In the lab, BaAg2SnS4 (I222) shows a volume of 24.78 Å³/atom (diffraction). According to GGA-PBEsol, the barium silver tin sulfide BaAg2SnS4 [I222, #23] has an atomic volume of 24.3 Å^3/atom.

According to r2SCAN+U, LiMn2(PO4)2·2H2O [P1, #1] has an atomic volume of 9.9 Å^3/atom.

According to SevenNet-l3i5 (machine-learned potential), the hafnium indium telluride Hf2InTe4 [P2/m, #10] has an atomic volume of 34.7 Å^3/atom.

According to r2SCAN+SOC, Pt5AgSi [P4/mmm] has an atomic volume of 15.6 Å^3/atom.

According to r²SCAN, YAgTeS [Cmm2, #35] has an atomic volume of 25.4 Å^3/atom.

At the r2SCAN+rVV10 level, intermetallic La2MgBi [P4/mmm, #123] shows an atomic volume of 31.5 Å^3/atom.

At the GGA-PBEsol level, Au8In2Bi [P-1] shows an atomic volume of 19.6 Å^3/atom.

At the r²SCAN level, intermetallic Hf2NiAl3 [R-3m, #166] shows an atomic volume of 16.1 Å^3/atom.

At the DFT-LDA level, ordered Ti2BiSb2.5As0.5 [Amm2, #38] shows an atomic volume of 20.7 Å^3/atom.

According to GGA-PBEsol, intermetallic NbFe4Pd [F-43m, #216] has an atomic volume of 12.3 Å^3/atom.

According to GGA-PBEsol, intermetallic ZnZr3 [Pmm2, #25] has an atomic volume of 20.2 Å^3/atom.

According to r²SCAN, Chevrel-phase MnMo6Se8 [R-3] has an atomic volume of 20.5 Å^3/atom.

In the lab, GaAs (F-43m) shows a volume of 22.59 Å³/atom (diffraction). According to SCAN, zinc-blende GaAs [F-43m] has an atomic volume of 22.7 Å^3/atom.

At the r²SCAN level, intermetallic MgIrPdAl [F-43m, #216] shows an atomic volume of 14.3 Å^3/atom.

According to BLYP, Eu9MgB20O41S2 [P63/m, #176] has an atomic volume of 10.8 Å^3/atom.

According to PET-MAD-S 1.6 (machine-learned potential), intermetallic V2AgCu [P4mm, #99] has an atomic volume of 13.9 Å^3/atom.

According to GGA-PBEsol, the magnesium lutetium oxide MgLu3O [Pm-3m, #221] has an atomic volume of 20.1 Å^3/atom.

As measured, GeS2 (I-42d) has a volume of 22.88 Å³/atom (diffraction). At the r²SCAN level, GeS2 [P42/nmc] shows an atomic volume of 23.3 Å^3/atom.

According to rev-vdW-DF2, ZrAsSe [Immm, #71] has an atomic volume of 20.4 Å^3/atom.

At the r²SCAN level, Ta3Nb2MoC6 [P3m1] shows an atomic volume of 11.1 Å^3/atom.

At the r²SCAN level, V3WMo8 [Immm] shows an atomic volume of 15.0 Å^3/atom.

At the r²SCAN level, Mn5Fe5Si2C2 [Cmcm, #63] shows an atomic volume of 11.0 Å^3/atom.

At the MACE-MPA-0 (machine-learned potential) level, the yttrium ruthenium zinc boride Y2RuZnB [P4/mmm, #123] shows an atomic volume of 20.5 Å^3/atom.

When PdTe2 (P-3m1) is measured, the volume is 23.90 Å³/atom (113 K, diffraction). According to vdW-DF3-opt2, PdTe2 [P-3m1] has an atomic volume of 24.6 Å^3/atom.

According to GGA-PBEsol, the scandium titanium arsenide Sc2TiAs3 [P-3m1, #164] has an atomic volume of 18.7 Å^3/atom.

According to r²SCAN, Zr2BC [Cmcm, #63] has an atomic volume of 13.5 Å^3/atom.

At the GGA-PBEsol level, intermetallic YCo2NiGa4 [R-3m, #166] (-1% axial strain in the [0001] direction) shows an atomic volume of 14.5 Å^3/atom.

According to MACE-MPA-0 (machine-learned potential), the lithium calcium lutetium fluoride LiCaLuF6 [P3, #143] (+0.8% axial strain in the [1-100] direction) has an atomic volume of 11.6 Å^3/atom.

According to r²SCAN, CaTi2O2(PO4)2 [Fdd2] has an atomic volume of 11.4 Å^3/atom.

Experimentally, TiAg (P4/mmm) has a volume of 17.17 Å³/atom (diffraction). According to HSE, intermetallic TiAg [I41/amd, #141] (remark: doubtful) has an atomic volume of 17.5 Å^3/atom.

According to r²SCAN, V6SnGe [Pm-3] has an atomic volume of 14.2 Å^3/atom.

At the OFR2 level, the scandium gallium aluminum nitride ScGa4AlN6 [P3m1, #156] shows an atomic volume of 11.7 Å^3/atom.